bromargyrite (AgBr): calculated and measured properties

TO phonon. Experiment gives 80 cm⁻¹ (infrared reflectivity oscillator fit) and 79 cm⁻¹ (NaCl type). Calculations give 81.8 cm⁻¹ with HSEsol, 80.7 cm⁻¹ with r2SCAN-L, 91.7 cm⁻¹ with r2SCAN+rVV10, 66.6 cm⁻¹ with HSE, 96.4 cm⁻¹ with LDA, 84.8 cm⁻¹ with rev-vdW-DF2, 86.5 cm⁻¹ with GGA-PBEsol, 79.4 cm⁻¹ with PET-MAD, harmonic, on a structure that the potential relaxed and DFT didn't, 68.7 cm⁻¹ with PBE0, 82.5 cm⁻¹ with r²SCAN, 88.1 cm⁻¹ with r2SCAN+D4, 87 cm⁻¹ with optB86b-vdW, 52.9 cm⁻¹ with B3LYP and 67.6 cm⁻¹ with GGA-PBE.

Static dielectric constant. Measurements give 12.2 (rock salt), 12.17 (298 K), 13.1 (face centered cubic) and 12.4 (bromirite). Calculations give 12.3 with r2SCANh, 11.2 with r2SCAN+rVV10, 22.4 with B3LYP, 16.82 with GGA-PBE, 11.9 with revPBE+D3, 11.4 with HSE06+D3, 15.4 with PBE0, 11.6 with r2SCAN+D4, 16.1 with HSE, 13.47 with GGA-PBEsol, 12.36 with r²SCAN, 12.3 with r2SCAN0, 26.1 with BLYP and 12.93 with LDA.

Band gap. Experiment gives 2.8 eV and 2.69 eV (an indirect gap, at 4.2 K, by optical absorption, on a pure crystal). Calculations give 2.01 eV with r2SCANh, on the r2SCAN structure, 2.01 eV with r2SCANh, 2.65 eV with mBJ, on the r2SCAN structure, 2.03 eV with HSE, 2.65 eV with HISS, on the r2SCAN structure, 2.70 eV with PBE0, 2.65 eV with mBJ, 1.89 eV with GW (G0W0 from LDA), 2.33 eV with B3LYP, 0.57 eV with rev-vdW-DF2, 0.50 eV with GGA-PBEsol, 1.78 eV with GW (G0W0 from PBE), 1.80 eV with GFN1-xTB (tight binding) and 0.37 eV with LDA.

Density. In the lab it is 6.47 g/cm³ (face centered cubic). Calculations give 6.61 g/cm³ with r2SCAN+rVV10, 6.71 g/cm³ with vdW-DF-cx, 6.56 g/cm³ with optB86b-vdW, 6.72 g/cm³ with HSE06+D3, 6.443 g/cm³ with r²SCAN, 6.51 g/cm³ with rev-vdW-DF2, 6.29 g/cm³ with HSE, 6.7 g/cm³ with HSEsol, 6.831 g/cm³ with GGA-PBEsol and 6.266 g/cm³ with GGA-PBE.

Entropy at 300 K. In the lab it is 107.1 J/(mol K) (standard entropy, bromargyrite, 298 K). Calculations give 99.1 J/(K mol AgBr) with LDA, 103.5 J/(K mol AgBr) with GGA-PBEsol, 105.3 J/(K mol AgBr) with r²SCAN and 105.9 J/(K mol AgBr) with PET-OMAD-S (machine-learned potential).

Heat capacity at 300 K. Experiment gives 52.38 J/(mol K) (heat capacity, cubic), 52.4 J/(mol K) (heat capacity, 298.15 K, evaluated compilation) and 53.6 J/(mol K) (heat capacity, 293 K). Calculations give 52.3 J/(K mol AgBr) with GGA-PBEsol, 51.38 J/(K mol AgBr) with LDA, 52 J/(K mol AgBr) with PET-OMAD-S (machine-learned potential) and 52.48 J/(K mol AgBr) with r²SCAN.